Formula	Symmetry	System	Functional	Remark	Result	measured
orthorhombic zirconium titanate	#18	-	r2SCAN	signs depend on the cell's orientation	piezoelectric constant e14 0.46 C/m²; piezoelectric constant e25 0.22 C/m²; piezoelectric constant e36 -0.65 C/m²	-
monoclinic SrHAsO4	#13	-	r2SCAN	-	1s-projected electron count per H site in the occupied bands 0.4; centroid of the occupied H 1s PDOS (E_VBM = 0) -6.55 eV; 4s-projected electron count per As site in the occupied bands 0.5; centroid of the occupied As 4s PDOS (E_VBM = 0) -8.28 eV; 4p-projected electron count per As site in the occupied bands 1.2; centroid of the occupied As 4p PDOS (E_VBM = 0) -4.45 eV	-
Sr2LaPd2	P4/mbm	-	r2SCAN	-	volume 29.1 Å³/atom	-
monoclinic NiMg5O6(10-1) slab	#12	top layer NiMg5O6, then NiMg5O6, from the bulk band edges	HSE06	-	surface ionization energy 5.78 eV	-
C10H24Br3HgN	P-1	-	r2SCAN+rVV10 shifted to the HSE06 gap	-	index of refraction at 589 nm approximately perpendicular to the bc-plane 1.72; n(589 nm) at 43° from c 1.76; index of refraction at 589 nm along a principal axis tilted 30° from b 1.79	-
cubic VLiK2Cl6	#225	-	r2SCAN+U	-	EFG asymmetry parameter η at the V site 0.01; magnitude of the V quadrupole coupling constant 9.27 MHz; position of the highest-frequency peak in the vanadium NQR spectrum 1.99 MHz; main component V_zz of the EFG tensor at Cl 9.76 ×10²¹ V/m²; EFG asymmetry parameter η at the Cl site 0.21; magnitude of the Cl quadrupole coupling constant 19.3 MHz	-
cubic SnMg6O8	#225	-	r2SCAN	-	length of lattice vector a 8.537 Å; density 4.191 g/cm^3; average nearest-neighbor distance 2.091 Å	-
R-3c Al2O3(0001) on top of P63/mmc GaSe(0001)	-	-	r2SCAN+rVV10 with HSE06 band edges	-	valence band offset (Al2O3 relative to GaSe) -2.32 eV; conduction band offset (Al2O3 relative to GaSe) 4.08 eV	-
InSbSe	Pm	-	r2SCAN with spin–orbit coupling	The undoped crystal's own electrons and holes change the coefficient by 10 μV/K or more up to 10¹⁸ per cm³ at 900 K, and the second set's often at heavier doping and lower temperature too. Those values hang on the gap, and on giving electrons and holes the same relaxation time. r2SCAN usually makes a gap too narrow. HSE06 gives these bands a gap of 1.30 eV	intrinsic thermopower at 600 K -247 μV/K; intrinsic thermopower at 900 K -181 μV/K	-
rhombohedral Os3NiSc2	#166	-	r2SCAN	-	reflectance at a wavelength of 450 nm 62 %; reflectance at a wavelength of 550 nm 65 %; reflectance at a wavelength of 633 nm 64 %; reflectance at a wavelength of 650 nm 65 %	-
Sc4Te5S	C2/m	-	r2SCAN with spin–orbit coupling	The undoped crystal's own electrons and holes change the coefficient by 10 μV/K or more up to 10²¹ per cm³ at 300 K, up to 10²¹ at 600 K and up to 10²¹ at 900 K, and the second set's often at heavier doping and lower temperature too. Those values, of which some even have their sign reversed, hang on the overlap, and on giving electrons and holes the same relaxation time. r2SCAN can close a real gap	undoped electrical conductivity over relaxation time along the best-conducting direction at room temperature 58 ×10¹⁸ per Ω m s; undoped electrical conductivity over relaxation time along the best-conducting direction at 600 K 64 ×10¹⁸ per Ω m s; undoped electrical conductivity over relaxation time along the best-conducting direction at 900 K 71 ×10¹⁸ per Ω m s; second-largest eigenvalue of the σ/τ tensor at zero doping and 300 K 40 ×10¹⁸ per Ω m s; second-largest eigenvalue of the σ/τ tensor at zero doping and 600 K 42 ×10¹⁸ per Ω m s; second-largest eigenvalue of the σ/τ tensor at zero doping and 900 K 45 ×10¹⁸ per Ω m s	-
AgCd2AlTe4	I-42m	+3% biaxial strain in the (001) plane, other dimensions held	DD-RSH-CAM	-	calculated energy band gap 1.73 eV	-
boehmite (aluminum oxyhydroxide)	#36	-	r2SCAN and r2SCAN+rVV10	-	refractive index n_a (E ∥ a) 1.641; n_b 1.659; index of refraction for c-polarized light 1.668	refractive index = 1.661 (at 589 nm, greatest principal value, optical mineralogy)
2H-tungsten disulfide	-	tungsten-site cobalt, 1-in-8 replacement	DD-RSH-CAM	-	maximum atom-resolved spin moment 2.678 Bohr magnetons	-
cubic Sn5Ag3P6	#217	-	HSEsol	-	volume 22.4 Å³/atom	-
monoclinic NpKN2	#12	calculated at 300 K	r2SCAN	-	force from third-order IFCs as % of that from second-order IFCs at classical thermal displacements 15; 4ph percentage of the scattering rate of heat-carrying modes 7; percentage of κ_lat carried by phonon coherences 1	-
Co2AuS4	I41/amd	-	HSE06	-	DOS within ~0.4 eV of E_F 0.289 states/eV per atom	-
Sm2MgIrO6	P21/c	-	r2SCAN	-	single-crystal elastic constant C11 246 GPa; single-crystal elastic constant C12 170 GPa; single-crystal elastic constant C13 112 GPa; single-crystal elastic constant C22 264 GPa; single-crystal elastic constant C23 126 GPa; single-crystal elastic constant C33 296 GPa	-
V2MnRu2Ir	I4/mmm	-	PET-OMat-S (machine-learned potential)	not the ground state	elastic Debye temperature θ_D 354.9 K	-
tetragonal Co3Th4Sb8	#115	-	r2SCAN+rVV10	the magnetic order is undecided	net magnetic moment μ 0.22 μB per atom	-
trigonal AuNiAgF6	#163	calculated at 300 K	r2SCAN+U	-	intragranular κ_lat along the a axis (grain size 100 nm) 1.7 W m-1 K-1; intragrain lattice thermal conductivity along b for a grain size of 100 nm 1.7 W m-1 K-1; grain-interior phonon thermal conductivity parallel to c at 100 nm grain size 0.91 W m-1 K-1	-
tetragonal NbZrSi	#139	-	r2SCAN	-	absorption cross section per unit volume of a small sphere in water from 400 to 700 nm 13 μm²/μm³; absorption cross section per unit volume of a small sphere in water from 700 to 1350 nm 4.7 μm²/μm³	-
wurtzite-derived MoZn3N4	-	-	HSE06	-	electronic contribution to the dielectric constant 6.40; refractive index 2.53; birefringence δ 0.103; below-gap reflectance 0.188; electronic contribution to the polarizability 14.9 Å³ per formula unit	-
triclinic GaMn2Na5F12	#2	-	r2SCAN+U	-	bulk modulus 53 GPa	-
monoclinic NpNa2K2S4	#12	-	r2SCAN+rVV10	-	enthalpy of formation -1.55 eV/atom	-
CaLaFeWO6	P1	-	r2SCAN+U	-	single-crystal elastic constant C45 3.4 GPa; single-crystal elastic constant C46 1.5 GPa; single-crystal elastic constant C56 1.6 GPa	-
SrCaHgP2	Cmc21	-	r2SCAN+rVV10 shifted to the HSE06 gap	-	refractive index along the a axis at 589 nm 3.76; n (E ∥ b, λ = 589 nm) 3.95; RI at 589 nm (along c) 3.57	-
trigonal NaTl3Se2O8	#164	-	r2SCAN	-	2p-projected electron count per O site in the occupied bands 4.9; centroid of the occupied O 2p PDOS (E_VBM = 0) -2.41 eV	-
orthorhombic Ga3Cr2V3	#44	-	r2SCAN	-	net magnetic moment μ 0.29 μB per atom	-
tetragonal Ni2Tl2RbF7	#139	-	r2SCAN+U	-	effective mass of conduction electrons within the a–b plane 0.72 mₑ; electron effective mass along c 26 mₑ	-
monoclinic BeHgTe2	#8	hole carriers	r2SCAN with spin–orbit coupling	The undoped crystal's own electrons and holes change the coefficient by 10 μV/K or more up to 10¹⁸ per cm³ at 900 K, and the second set's often at heavier doping and lower temperature too. Those values hang on the gap, and on giving electrons and holes the same relaxation time. r2SCAN usually makes a gap too narrow. HSE06 gives these bands a gap of 1.37 eV	Seebeck coefficient α for a doping density of 1e+18/cm³ at 600 K 475 μV/K; Seebeck coefficient α for a doping density of 1e+19/cm³ at 600 K 285 μV/K; Seebeck coefficient α for a doping density of 1e+20/cm³ at 600 K 137 μV/K; Seebeck coefficient α for a doping density of 1e+21/cm³ at 600 K 56 μV/K	-
hexagonal CaRbAt3	#194	-	PBEsol	-	hole effective mass (harmonic mean over directions) 0.766 mₑ; elastic stiffness coefficient c11 22.28 GPa; elastic stiffness coefficient c12 8.79 GPa; elastic stiffness coefficient c13 4.69 GPa; elastic stiffness coefficient c33 19.39 GPa	-